First-principles data

1. tetragonal BiAl2Sc5 (space group No. 140): r2SCAN meta-GGA (remark: metallic, and in good metals electrons carry most of the heat) B/G 1.57, longitudinal acoustic velocity 5.33 km/s, transverse sound velocity 3.13 km/s, Debye-averaged speed of sound 3.47 km/s, Debye temp. 366 K, κ_min 0.81 W/(m·K)
2. KGaP2O7 (space group P21/c): r2SCAN meta-GGA n(K 3p) per atom summed over filled states 6.0, K 3p-band center vs. VBM (occupied states) -10.98 eV, n(Ga 4s) per atom summed over filled states 0.5, Ga 4s-band center vs. VBM (occupied states) -7.62 eV, n(Ga 4p) per atom summed over filled states 0.8, Ga 4p-band center vs. VBM (occupied states) -5.40 eV
3. CeAc2CuS5 (space group Cmc21): r2SCAN meta-GGA N(EF) with SOC 0.19 per eV per atom
4. tetragonal TaHfBa2O6 (space group No. 123): DFT (PBEsol) compression modulus 181 GPa
5. orthorhombic NiYGe (space group No. 62), neutral Ge vacancy (V_Ge), supercell of 24 atoms: r2SCAN meta-GGA average outward relaxation of the first-neighbor shell around the defect 0.035 Å, maximum atomic displacement in the host lattice 0.285 Å
6. rhombohedral Ag3YTe3 (space group No. 148): r²SCAN+rVV10 and r²SCAN electron Fröhlich coupling constant 0.533, binding energy of the electron polaron 9.9 meV, m*_pol (electron) 0.22 m_0, Fröhlich polaron coupling constant for holes 0.703, polaron binding energy Ep (holes) 13 meV, m* (hole polaron) 0.51 m_0
7. 4H-SiC, defect pair of P on the C site and B on the Si site (P_C–B_Si): HSE06 hybrid DFT (remark: B_Si–P_C(+1) can rearrange into a lower defect; B_Si–P_C(0) can rearrange into a lower defect; at or just beyond a band edge in HSE06) transition level ε(1+/0) measured from the VBM -0.04 eV, transition level ε(1+/0) measured down from the CBM 3.18 eV
8. orthorhombic MoW2 (space group No. 69): r2SCAN meta-GGA elastic stiffness C44 173 GPa, elastic stiffness C55 136 GPa, elastic stiffness C66 137 GPa
9. trigonal Cu2Mg2Ba3As4 (space group No. 164), [11-20] axis strained by +2%, remaining dimensions unchanged: HSE06 hybrid DFT calculated band gap 0.92 eV
10. Be3AlN3 (space group P63/mmc), (10-10) surface: r2SCAN meta-GGA surface ionization potential 5.02 eV
11. Al2Be3Si6O18 beryl: HSE06 hybrid DFT calculated band gap 7.23 eV [observed: band gap 8.9 eV (single crystal, 300 K, estimate from VUV reflection and luminescence excitation spectra)]
12. cubic Co7Cr (space group No. 225): PBEsol+DMFT largest persistent d-electron local moment in the paramagnet 1.087 μ_B, largest unscreened (instantaneous) d-shell local moment 2.415 μ_B